Simulation summary

At the PBEsol level, CaF2-type NiSi2 shows a lowest optical-branch frequency at the BZ center (negative for an imaginary mode) of 309.6 cm-1, an electron-phonon coupling strength λ of 0.269 and an electron mean free path at room temperature of 13.49 nm.
In experiments on unstrained Ge3N4 (Fd-3m), the refractive index is 2.4 (Brillouin scattering combined with laser ultrasonics). According to PBEsol, gamma-Ge3N4 (-1.5% axial strain in the [111] direction) has a lowest optical-branch frequency at the BZ center (negative for an imaginary mode) of 148.9 cm-1, an average high-frequency dielectric constant of 6.847, a directionally averaged long-wavelength refractive index of 2.617 and a ne − no of -0.031.
According to HSE06, Pd3In (space group Pm-3m) (-0.8% uniaxial strain along [110]) has a lowest optical-branch frequency at the BZ center (negative for an imaginary mode) of 116.1 cm-1.
According to LDA, Al2Ca2Se5 (space group P-3m1) has a lowest optical-branch frequency at the BZ center (negative for an imaginary mode) of 34.92 cm-1.